formula	space group	system	theory	result	experimental value
MnZn2	P-62m	-	DFT (r2SCAN)	E above hull 5 meV per atom; E_coh 2.16 eV/atom; total density of states (TDOS) at E_F 0.33 per eV per atom; unenhanced Sommerfeld coefficient γ 2.37 mJ/(mol K²); crystal density 7.27 g cm⁻³	-
BaGe4O9 (barium tetragermanate)	P321	-	r2SCAN, harmonic, at constant volume	harmonic phonon specific heat C_ph at 298 K using the r2SCAN functional 249 J/(mol K)	-
LaVO4	P21/c	-	DFT (r2SCAN)	V(300 K) 14.07 Å3/atom; density at 300 K 4.99 g cm⁻³; static bulk modulus B_0 105 GPa; B(0 K) 102 GPa; B(300 K) 100 GPa; C_p(300 K) 114.0 J/(mol K)	volume 13.91 Å³/atom (diffraction), bulk modulus 99 GPa (equation of state)
Ag2HgGeS4	Pc	-	r2SCAN+rVV10, harmonic, at constant volume	harmonic phonon specific heat C_ph at 298 K using the r2SCAN functional 184.0 J/(mol K)	-
shandite-type Ni3In2Se2	-	-1% (0001) biaxial strain	PBEsol+DMFT	electronic specific heat coefficient 10.500 mJ/(mol K²)	-
Rh2CrGe	Fm-3m	-	DFT (r2SCAN)	E above hull 58 meV per atom; E_coh 4.95 eV/atom; total density of states (TDOS) at E_F 0.48 per eV per atom; unenhanced Sommerfeld coefficient γ 4.56 mJ/(mol K²); crystal density 9.98 g cm⁻³	-
ZrFe4Si2	P42/mnm	-	PBEsol+DMFT	electronic specific heat coefficient 56.847 mJ/(mol K²)	-
CdZn2Se3	Cc	-	r2SCAN+rVV10	Cv (T = 50 K) 54.6 J/(mol K); Cv (T = 100 K) 103.2 J/(mol K); Cv (T = 200 K) 135.0 J/(mol K); Cv (T = 298 K) 142.8 J/(mol K); Cv (T = 600 K) 147.6 J/(mol K); Cv (T = 1000 K) 148.8 J/(mol K)	-
V3N	P6322	cell parameters taken from Fe3N	PBEsol+DMFT	electronic specific heat coefficient 16.852 mJ/(mol K²)	-
Co2FeGe	Fm-3m	-	a learned potential, quasi-harmonic to first order, at constant pressure, without any electrons' part, on a structure that the potential relaxed and DFT didn't	constant-pressure heat capacity at 300 K from a machine-learning potential 93.2 J/(mol K)	-
MgHfZn3	Cmcm	-	DFT (r2SCAN)	E above hull 32 meV per atom; E_coh 2.69 eV/atom; total density of states (TDOS) at E_F 0.47 per eV per atom; unenhanced Sommerfeld coefficient γ 5.50 mJ/(mol K²); crystal density 7.82 g cm⁻³; DFT+SOC formation energy -0.197 eV/atom	-
RbSH (rubidium hydrogen sulfide)	P21/m	-	r2SCAN+rVV10	lattice vibrational entropy at 50 K 19.8 J/(mol K); lattice vibrational entropy at 100 K 45.6 J/(mol K); lattice vibrational entropy at 200 K 81.9 J/(mol K); lattice vibrational entropy at 298 K 105.9 J/(mol K); lattice vibrational entropy at 600 K 150.6 J/(mol K); lattice vibrational entropy at 1000 K 185.1 J/(mol K)	-